With PBE0, we obtain for spinel cadmium chromium sulfide a magnetic moment of 0.9 μB per atom. Measurements on it find a saturation moment per atom of 0.8571 μB.
With r2SCAN+U, we obtain for Br$_{6}$MgNpTl [P-31c] a spontaneous magnetization of 0.14 T.
With r2SCAN meta-GGA, we obtain for CoFeP$_{2}$Rb [I-4m2] a magnetic moment of 0.0 μB per atom.
Calculations on CoGeRh [P4/nmm] with r2SCAN with spin–orbit coupling yield a μ$_{orb}$ of Co (spins ∥ [110]) of 0.056 μ_B, a μ$_{orb}$ of Rh (spins ∥ [110]) of 0.006 μ_B, a μ$_{orb}$ of Co (spins ∥ [1 −1 0]) of 0.061 μ_B and a μ$_{orb}$ of Rh (spins ∥ [1 −1 0]) of 0.006 μ_B.
With r2SCAN+rVV10, we obtain for Cl$_{3}$EuFr [I4/mcm] a density of states effective mass for electrons of 0.23 m0, a conduction band effective density of states N$_{c}$ at 300 K of 2.8e+18 cm^-3, a ΔE to next CB (same spin) of 0.26 eV, a spin splitting between the conduction band edges of 0.11 eV, an effective mass (holes) of 16 m0 and a m$_{dh}$* of 14 m0.
Calculations on BeGa$_{2}$O$_{4}$ [I-42d] (temperature: 300) with Boltzmann equation in PET-MAD, on a structure that the potential relaxed and DFT didn't yield a wave-like tunneling fraction of κ$_{L}$ at 300 K from the Boltzmann transport equation with a machine learning potential of 1.49 %, a fractional four-phonon scattering rate Γ$_{4}$/Γ$_{tot}$ of heat-carrying phonons at 300 K from the Boltzmann transport equation (BTE) using an ML interatomic potential of 4.7 %, a phonon MFP at 50% of cumulative κ$_{L}$ at 300 K from the Boltzmann transport equation with an MLIP of 80.7 nm, a κ$_{L}$ along a at 300 K (MLIP, BTE) of 22.88 W/m-K, a lattice thermal conductivity along the b axis at 300 K from the Boltzmann transport equation with a machine-learning potential of 22.88 W/m-K and a c-axis lattice thermal conductivity at 300 K from the Boltzmann transport equation with a machine-learned potential of 25.84 W/m-K.
Calculations on NbMoCN [R3m] (on the lattice of NbZrCN) with r2SCAN meta-GGA yield a lowest ω$_{opt}$(Γ) (< 0 if imaginary) of 121.7 cm⁻¹.
With r2SCAN meta-GGA, we obtain for GeO$_{4}$Si [Cmmm] a formation energy per atom of -2.4 eV atom⁻¹.
Calculations on IrNb$_{5}$ [Cmmm] (4 GPa) with r2SCAN meta-GGA yield a DOS within ~0.2 eV of E$_{F}$ of 0.546 states/eV per atom.
With r2SCAN meta-GGA, we obtain for NiTi$_{2}$ [I4/mmm] (remark: metallic, and in good metals electrons carry most of the heat) an electronic thermal conductivity LσT at 300 K (Wiedemann–Franz) of 37 W/m-K, a B/G ratio of 2.33, a compressional wave velocity of 6.35 km/s, a transverse acoustic velocity of 3.32 km/s, a Debye velocity of 3.71 km/s, a Debye temperature θ$_{D}$ of 454 K and a minimum lattice thermal conductivity κ$_{min}$ of 1.2 W/m-K.
Calculations on hcp cobalt with r2SCAN-L yield a magnetic moment of 1.6 μB per atom. In the lab, Co (P63/mmc) shows a saturation moment per atom of 1.7 μB (bulk).
Calculations on AuFrTl$_{2}$ [Cmcm] with r2SCAN meta-GGA yield a worst-axis resistivity scaling figure of merit ρ$_{0}$ × λ of 53.4 ×10⁻¹⁶ Ω m².
Calculations on Pd8Sn2Bi [C2/m] with r2SCAN meta-GGA yield a L* of 78, a colour parameter a* of 1, a CIELAB b* of 2 and a CIE 1976 a,b chroma of 2.
With r2SCAN+U, we obtain for Cs$_{3}$VCl$_{6}$·4H$_{2}$O [Immm] a formation energy per atom of -1.5 eV atom⁻¹.
Calculations on Cl$_{2}$SiY$_{2}$ [P-3m1] with r2SCAN+rVV10 yield a formation energy per atom of -1.9 eV atom⁻¹.
With r2SCAN with spin–orbit coupling, we obtain for electron carriers in Pd$_{2}$Si$_{3}$Y$_{3}$ [Cmcm] (remark: The undoped crystal's own electrons and holes change the coefficient by 10 μV/K or more up to 10²¹ per cm³ at 300 K, up to 10²¹ at 600 K and up to 10²¹ at 900 K, and the second set's often at heavier doping and lower temperature too. Those values, of which some even have their sign reversed, hang on the overlap, and on giving electrons and holes the same relaxation time. HSE06 gives these bands no gap) a thermopower at 300 K for a doping level of 1e+18 cm⁻³ of 4 uV/K, a thermopower at 300 K for a doping level of 1e+19 cm⁻³ of 4 uV/K and a thermopower at 300 K for a doping level of 1e+20 cm⁻³ of 4 uV/K.
With r2SCAN meta-GGA, we obtain for W$_{0.7}$Nb$_{0.12}$B$_{0.18}$ amorphous alloy (remark: a learned potential made the glass; not converged) a thermopower at 300 K of -1.4 uV/K.
Calculations on Al$_{4}$As$_{3}$Sb [P-43m] with r2SCAN+rVV10 and r2SCAN yield a Fröhlich coupling constant α for electrons of 0.155, a binding energy of the electron polaron of 7.3 meV, a polaron effective mass m*$_{p}$ (electron) of 0.22 m0, a dimensionless Fröhlich hole–phonon coupling constant of 0.245, a binding energy E$_{pol}$ of a hole polaron of 12 meV and a hole effective mass including the polaron correction of 0.52 m0.
With DFT-LDA, we obtain for Mn$_{3}$RhTi$_{2}$Zr$_{2}$ [P4mm] (m/n superlattice, m = 2, n = 2) (remark: doubtful: the result may owe much to the strain of another method's geometry) a largest local magnetic moment (spin contribution) of 2.366 μ_B.
Calculations on MoO$_{4}$Sc [P-1] with r2SCAN meta-GGA yield a formation energy per atom of -2.8 eV atom⁻¹.
With r2SCAN+rVV10, we obtain for O$_{8}$PdS$_{2}$ [C2/m] (T/K = 600) an isochoric volumetric heat capacity of 2.77 MJ/(m³ K).
Calculations on CuSe$_{2}$SrTeY [Cmcm] with r2SCAN+rVV10 yield a density of states effective mass for electrons of 0.87 m0, a conduction band effective density of states N$_{c}$ at 300 K of 2e+19 cm^-3, an energy difference between the first and second conduction bands of 0.33 eV, an effective mass (holes) of 0.54 m0, a m$_{dh}$* of 1.0 m0 and an effective density of states in the valence band at 300 K of 2.6e+19 cm^-3.
Calculations on Cl at an interstitial site in O$_{11}$Zr$_{6}$ [Pmm2] with the study of a defect (r2SCAN, against HSE06's band edges) yield an E$_{form}$ (mid-gap Fermi level, growth conditions favoring the defect) of 1.16 eV and an interstitial formation energy at mid-gap (elemental reference) of -1.59 eV.
Calculations on AsBO$_{5}$Pb [P3$_{1}$] with r2SCAN meta-GGA yield a Pb-projected mean phonon frequency of 68 cm⁻¹, a B-projected mean phonon frequency of 802 cm⁻¹, an As-projected mean phonon frequency of 328 cm⁻¹ and an O-projected mean phonon frequency of 482 cm⁻¹.